Simulation summary

compound & space group & case & theory & V/N [A^3/atom] & experiment \\
\hline
Ni$_{31}$FeO$_{32}$ & Pm$\bar{3}$m & - & r2SCAN+U & 9.2 & - \\
ZnSiBi$_{2}$ & I$\bar{4}$2d & - & PET-OMAD-S (machine-learned potential) & 30.1 & - \\
FeCo$_{4}$Ni & P$\bar{6}$ & - & r2SCAN meta-GGA & 10.8 & - \\
Gd2S3-type Sc$_{2}$O$_{3}$ & - & - & rigid-ion Morse (force field) & 11.2 & Sc2O3 (Ia-3): volume 11.80 Å³/atom (diffraction) \\
SnTi$_{2}$Se$_{6}$ & R$\bar{3}$ & - & r2SCAN+D3(BJ) & 23.6 & - \\
HgPb$_{2}$Sn$_{2}$Te$_{5}$ & R3m & - & SevenNet-0 (machine-learned potential) & 33.1 & - \\
HfCuSiP & P4/nmm & - & GAM & 13.8 & - \\
FePtNi$_{10}$ & C2/m & - & HSE06 hybrid DFT & 11.8 & - \\
Rb2Cu2SSe & Amm2 & - & DFT (PBEsol) & 30.7 & - \\
CsKGeS$_{3}$ & C2/m & - & r2SCAN+rVV10 & 30.2 & - \\
TlInGe$_{4}$Se$_{6}$S$_{4}$ & I$\bar{4}$ & - & r2SCAN+rVV10 & 33.5 & - \\
CuCdGeO$_{4}$ & P4$_{1}$22 & - & r2SCANh & 11.4 & - \\
BSe & P$\bar{6}$2c & - & r2SCAN+rVV10 & 16.8 & - \\
CeK2CsF6 & R3, rhombohedral & - & r2SCAN+U & 22.4 & - \\
Ge$_{2}$VSe$_{4}$ & R$\bar{3}$m & - & r2SCAN+rVV10 & 22.0 & - \\
Zr4IrRhCo2 & Amm2 & - & MACE-MPA-0 (machine-learned potential) & 17.6 & - \\
GeSi$_{5}$ & P3m1 & pressurized to 1 GPa & Tersoff (force field) & 20.2 & - \\
Rh$_{2}$TaAl & I4/mmm & - & r2SCAN meta-GGA & 14.7 & - \\
tetragonal HgCdAgBSe4 & I-4, tetragonal & +2% uniaxial strain along [100] & HSE06 hybrid DFT & 24.1 & - \\
Sr2GaAsSe5 & Cmc21 & - & r2SCAN+rVV10 & 25.6 & - \\
FrTiCl$_{3}$ & C2/m & - & r2SCAN+U+rVV10 & 28.8 & - \\
Mg12Ga6Al & R-3 & - & r2SCAN meta-GGA & 19.6 & - \\
CsClF2 & C2/m & - & r2SCAN meta-GGA & 28.5 & - \\
FeHfCl$_{6}$ & P$\bar{3}$1c & - & HSE06+D3 & 24.5 & volume 25.10 Å³/atom (diffraction) \\